| compound | space group | system | method | remark | result | observed |
|---|---|---|---|---|---|---|
| CaIn8 | I4/mmm | - | r2SCAN | - | unscreened plasma energy of free electrons 5.85 eV; least unscreened plasma energy over polarisations 5.73 eV; lowest plasmon 11.11 eV; plasmonic quality −ε1/ε2 at 633 nm 1.7; sunlight absorbed by an opaque piece 15 %; daylight through a 10 nm film 13 % | - |
| Nb5V13Au9C12 | P3m1 | - | r2SCAN | - | energy of formation -0.47 eV/atom | - |
| NbMoSSe3 | P3m1 | - | PBEsol+DMFT | - | largest lasting moment of a d shell in the paramagnet 0.250 μB; largest instantaneous moment of a d shell 1.764 μB; mass enhancement of the quasiparticles 1.158 | - |
| MnNbRhSe4 | Cm | - | r2SCAN | - | plasma frequency 1.45 eV; rms Fermi velocity 2.53 ×10⁵ m/s; resistivity times mean free path 62.3 ×10⁻¹⁶ Ω m²; lowest plasma frequency 0.92 eV; highest plasma frequency 1.78 eV; resistivity times mean free path along best axis 39.3 ×10⁻¹⁶ Ω m² | - |
| CoPtAg2Al4 | P4mm | - | PBEsol | without LO-TO splitting | top optical phonon 375 cm-1 | - |
| Ga5P2As3 | I-4m2 | - | HSE06 | - | theoretical smallest direct gap 1.881 eV | GaAs0.6P0.4 (alloy, F-43m): band gap 1.91 eV (300 K) |
| Mg2.25Sn0.75N2 | Ia-3 | random mixed crystal | r2SCAN | The cell didn't keep the structure that is given, since its atoms moved up to 1.9 Å from their sites and it was strained by 6%, so its values are those of a distorted form | mixing energy 85.1 meV/atom; interaction parameter 0.756 eV per shared site; density 4.06 g/cm³; volume above Vegard's law 2.8 % | - |
| Ba3InSb2O9 | P-3m1 | - | r2SCAN | - | states at Fermi level with spin-orbit coupling 0.05 per eV per atom | - |
| Ba2PuAmO6 | Immm | - | r2SCAN+U | - | energy above hull 40 meV/atom; density 8.31 g/cm³ | - |
| NaBaTa2O6 | P4/mmm | - | LDA | - | volume 12.7 Å³/atom | - |
| Mg2Hg3Zn3Se8 | P3m1 | - | PBEsol | - | lowest optical phonon at the zone centre (negative if imaginary) 15.01 cm⁻¹; lattice thermal conductivity across the c axis at 300 K 1.839 W/(m K) | - |
| HfGeTe | P4/nmm | p-type transport | HSE06+SOC | - | Seebeck coefficient at 300 K (doping 1e+20 per cm³) -3 μV/K | - |
| LaAgTiO4 | P4/nmm | under an applied pressure of 12 GPa | r2SCAN | - | hole mass (harmonic mean over directions) 1.141 m_e | - |
| Pd3Ag4Bi | I4/mmm | - | r2SCAN | - | mean Bader basin volume (Pd) 17.3 Å³; mean Bader basin volume (Ag) 16.7 Å³; mean Bader basin volume (Bi) 21.9 Å³ | - |
| ZrFe4Al8 | I4/mmm | - | r2SCAN | - | mean energy of a set of vacancies 1.94 eV | - |
| Ga2GeS | I-42d | - | HSE06+SOC | - | undoped Seebeck coefficient (900 K) -646 μV/K | - |